We ran r2SCAN+rVV10 on InTl3S3 (P2_1/m) and found that its mean atomic volume is 26.5 Å³ per atom.
We ran r2SCAN+rVV10 on ZnCd2MgSO3 (Pm) and found that its mean atomic volume is 15.6 Å³ per atom.
We ran PET-OMat-S (machine-learned potential) on Ir7Sb (Fm-3m) and found that its mean atomic volume is 15.1 Å³ per atom.
We ran r2SCAN on La5C (R-3m) and found that its mean atomic volume is 32.9 Å³ per atom.
When Rb4AuI2Cl (Imma) is calculated with HSE06, the mean atomic volume is 46.4 Å³ per atom.
When Pt3Ir5 (P4/mmm) is calculated with r2SCAN, the mean atomic volume is 14.6 Å³ per atom.
As measured, Pb3Sr (P4/mmm) has a volume of 30.84 Å³/atom (diffraction). We ran SCAN on Pb3Sr (Pm-3m) and found that its mean atomic volume is 30.7 Å³ per atom.
When V2CrO6 (Pc) is calculated with r2SCAN+U, the mean atomic volume is 9.9 Å³ per atom.
We ran r2SCAN on HfAc2N2Se2 (I4/mmm) and found that its mean atomic volume is 21.5 Å³ per atom.
In experiments on Au5Sn (R32) at ambient pressure, the volume is 17.88 Å³/atom (diffraction). When Au5Sn (R32) (at 15 GPa) is calculated with PBEsol, the mean atomic volume is 16.5 Å³ per atom.
We ran PBEsol on SnMgCSe (C2) and found that its mean atomic volume is 20.7 Å³ per atom.
When LaSrO4 (Cm) is calculated with PET-MAD-S 1.6 (machine-learned potential), the mean atomic volume is 16.1 Å³ per atom.
We ran r2SCAN on Cu6TiGeSe8 (F-43m) and found that its mean atomic volume is 21.3 Å³ per atom.
We ran r2SCAN+U+rVV10 on KCoIrCl6 (C2) and found that its mean atomic volume is 25.5 Å³ per atom.
We ran PET-OMat-S (machine-learned potential) on Al6Ag6Ti (Immm) and found that its mean atomic volume is 17.7 Å³ per atom.
When Pt6LaCa5 (Cmmm) is calculated with r2SCAN, the mean atomic volume is 21.5 Å³ per atom.